{"compound": "PbTiO3", "space_group": "R-3", "method": "r2SCAN shifted to the HSE06 gap + spin-orbit coupling", "refractive index at 589 nm (E ⊥ c)": 2.34, "RI at 589 nm (along c)": 2.24, "experiment": "PbTiO3 (P4mm): refractive index 2.52 (in the basal plane, n_infinity, electronic long-wavelength limit), refractive index 2.5623 (at 1152 nm, along c, 298 K)"}
{"compound": "Pd6Ag5Au", "space_group": "Cmmm", "method": "r2SCAN meta-GGA", "interband contribution to ε2 at 0.5 eV": 16, "interband contribution to ε2 at 0.75 eV": 15, "interband contribution to ε2 at 1 eV": 19, "interband contribution to ε2 at 1.25 eV": 18, "interband contribution to ε2 at 1.5 eV": 16, "interband contribution to ε2 at 2 eV": 13}
{"compound": "DyOI", "space_group": "P4/nmm", "method": "r2SCAN+rVV10 shifted to the HSE06 gap", "remark": "4f levels left out", "direct absorption edge (α = 1 μm⁻¹) [eV]": 5.13, "theoretical blueshift of the absorption onset from the bandgap [eV]": 0.68, "direct absorption edge (α = 10 μm⁻¹) [eV]": 5.33, "direct optical absorption coefficient α at λ = 589 nm [per μm]": 0.00, "photovoltaic efficiency limit of a 0.5 μm film from direct optical transitions [%]": 0.0}
{"compound": "LaAlO3", "space_group": "Imma", "method": "r2SCAN meta-GGA", "formation energy [eV/atom]": -3.62, "experiment": "La2Al2O6 (R-3c): formation enthalpy -3588 kJ/mol (298 K)"}
{"compound": "NbP(001)/AuSn(10-11)", "method": "r2SCAN+rVV10", "d_min (film–substrate) [Å]": 2.76}
{"compound": "C14H18N4O3", "space_group": "P-1", "method": "r2SCAN+rVV10", "electron mass 2° off the a-axis [m_0]": 1.9, "electron effective mass at 9° from [111] [m_0]": 16}
{"compound": "Ba2Pd6CuGe", "space_group": "C2/m", "method": "r2SCAN meta-GGA", "L* value": 77, "color coordinate a*": 0.00, "b*": -2, "chroma C*": 2}
{"compound": "monoclinic HfO2", "system": "Pd interstitial (Pd_i)", "method": "r2SCAN with HSE06 band edges", "(2−/0) CTL above the VBM [eV]": 4.83, "(2−/0) CTL below the CBM [eV]": 0.86}
{"compound": "P-3m1 TiS2(0001) on F-43m BAs(111)B", "method": "r2SCAN+rVV10 with HSE06 band edges", "valence band offset (film relative to the substrate) [eV]": 0.11, "conduction band offset (film relative to the substrate) [eV]": -1.03}
{"compound": "AlB2-type CrB2", "space_group": "P6/mmm", "method": "r2SCAN meta-GGA", "net magnetic moment μ [μ_B/atom]": 0.67}
{"compound": "Ca2EuBi2", "space_group": "P-3m1", "method": "r2SCAN + spin-orbit coupling", "local orbital moment on Eu for spin quantisation along the a axis [μ_B]": -0.042}
{"compound": "Ag2Zn4Ga5", "space_group": "C2/m", "method": "r2SCAN meta-GGA", "Ag 4d PDOS at EF (states/eV/Ag atom)": 0.063, "Zn 3d PDOS at EF (states/eV/Zn atom)": 0.008, "Ga 4s PDOS at EF (states/eV/Ga atom)": 0.11, "Ga 4p PDOS at EF (states/eV/Ga atom)": 0.29}
{"compound": "SrAu2In", "space_group": "P63/mmc", "method": "r2SCAN meta-GGA", "minimum Au–In interatomic distance [Å]": 2.85, "minimum Sr–Au interatomic distance [Å]": 3.24}
{"compound": "B2 ScAg", "space_group": "Pm-3m", "method": "vdW-DF-cx", "formation energy [eV/atom]": -0.31, "experiment": "formation enthalpy -52.5 kJ/mol"}
{"compound": "C14H10N6O4Zn", "space_group": "Cc", "method": "r2SCAN+rVV10", "valence-band separation Ev1 − Ev2 [eV]": 0.00}
{"compound": "Ni9Al3C", "space_group": "P4/mmm", "method": "r2SCAN meta-GGA", "bulk modulus [GPa]": 204}
{"compound": "Nb2Pd2LiAg", "space_group": "Amm2", "method": "DFT-LDA", "average volume per atom [Å³ per atom]": 15.3}
{"compound": "TmOI(001)/GaAs(110)", "method": "r2SCAN+rVV10", "work of separation [J m⁻²]": 0.226, "d_min (film–substrate) [Å]": 3.93, "interface dipole potential step ΔV [eV]": -0.177}
{"compound": "CsNaHgTe2", "space_group": "I-4m2", "method": "vdW-DF-C09", "average electron effective mass [m_0]": 0.10}
{"compound": "Ti2MnPt", "space_group": "P4/mmm", "method": "r2SCAN meta-GGA", "bare plasma frequency ωpl [eV]": 4.64, "root-mean-square Fermi velocity [×10⁵ m/s]": 4.36, "λ × ρ0 [×10⁻¹⁶ Ω m²]": 10.6, "minimum plasma energy ħω_p [eV]": 3.55, "ħω_p (max) [eV]": 5.10, "best-axis ρλ [×10⁻¹⁶ Ω m²]": 9.31}
{"compound": "CuSnAsS4", "space_group": "Imma", "method": "r2SCAN + spin-orbit coupling", "remark": "The undoped crystal's own electrons and holes change the coefficient by 10 μV/K or more up to 10¹⁸ per cm³ at 300 K, up to 10¹⁹ at 600 K and up to 10²⁰ at 900 K, and the second set's often at heavier doping and lower temperature too. Those values, of which some even have their sign reversed, hang on the gap, and on giving electrons and holes the same relaxation time. r2SCAN usually makes a gap too narrow. HSE06 gives these bands a gap of 0.66 eV", "undoped conductivity σ along lattice vector c divided by scattering time τ at room temperature [×10¹⁸ per Ω m s]": 0.0076, "undoped conductivity σ along lattice vector c divided by scattering time τ at 600 K [×10¹⁸ per Ω m s]": 0.41, "undoped conductivity σ along lattice vector c divided by scattering time τ at 900 K [×10¹⁸ per Ω m s]": 2.1}
{"compound": "Cr2FeN", "space_group": "P63/mmc", "method": "PET-OMat-S (machine-learned potential)", "minimum optical phonon frequency ω_min at the Γ point (imaginary modes negative) [cm⁻¹]": 46.43}
{"compound": "AgZn", "space_group": "Cmmm", "method": "r2SCAN meta-GGA", "mean atoms-in-molecules (AIM) charge on Ag [e]": -0.28, "mean atoms-in-molecules (AIM) charge on Zn [e]": 0.28}
{"compound": "YInTiO5", "space_group": "Pnma", "method": "r2SCAN meta-GGA", "net magnetic moment μ [μ_B/atom]": 0.00}
{"compound": "SrCuSn", "space_group": "Imm2", "method": "r2SCAN meta-GGA", "bare plasma frequency ωpl [eV]": 2.66, "root-mean-square Fermi velocity [×10⁵ m/s]": 4.25, "λ × ρ0 [×10⁻¹⁶ Ω m²]": 31.9, "minimum plasma energy ħω_p [eV]": 1.64, "ħω_p (max) [eV]": 3.66, "best-axis ρλ [×10⁻¹⁶ Ω m²]": 16.5}
{"compound": "CoSnBr6", "space_group": "C2/c", "method": "r2SCAN+U+rVV10", "theoretical Eg (1L) [eV]": 2.16, "theoretical single-layer minimum direct Eg (same spin channel) [eV]": 2.36, "theoretical single-layer band gap including spin-orbit interaction [eV]": 2.04}
{"compound": "Ba2Rh5Ge4", "space_group": "Fmmm", "method": "r2SCAN meta-GGA", "formation energy [eV/atom]": -0.72}
{"compound": "PaHTeS", "space_group": "R3m", "method": "r2SCAN+rVV10", "hole effective mass in the ab plane [m_0]": 1.5, "effective mass of holes in the c direction [m_0]": 1.1}
{"compound": "C-type CrP3O9", "space_group": "Cc", "method": "r2SCAN+U", "shear modulus of elasticity [GPa]": 54.9, "tensile modulus [GPa]": 128, "Poisson's ratio": 0.16, "ρ_calc [g/cm3]": 3.09, "bulk modulus B [GPa]": 62.2, "universal anisotropy index A^U": 0.34}
{"compound": "CaPtO3(010) on rhombohedral MoS2(0001)", "method": "r2SCAN+rVV10 with HSE06 band edges", "valence band offset (film relative to the substrate) [eV]": 0.08, "conduction band offset (film relative to the substrate) [eV]": 1.78}
{"compound": "Pb4SnS3Se2", "space_group": "Cm", "method": "DFT (PBEsol)", "theoretical gap between the highest occupied and lowest unoccupied levels [eV]": 0.067}
{"compound": "C6H9FO4", "space_group": "P212121", "system": "at 4 GPa", "method": "r2SCAN+D3(BJ)", "remark": "without LO-TO splitting", "highest Γ-point phonon frequency [cm⁻¹]": 3379}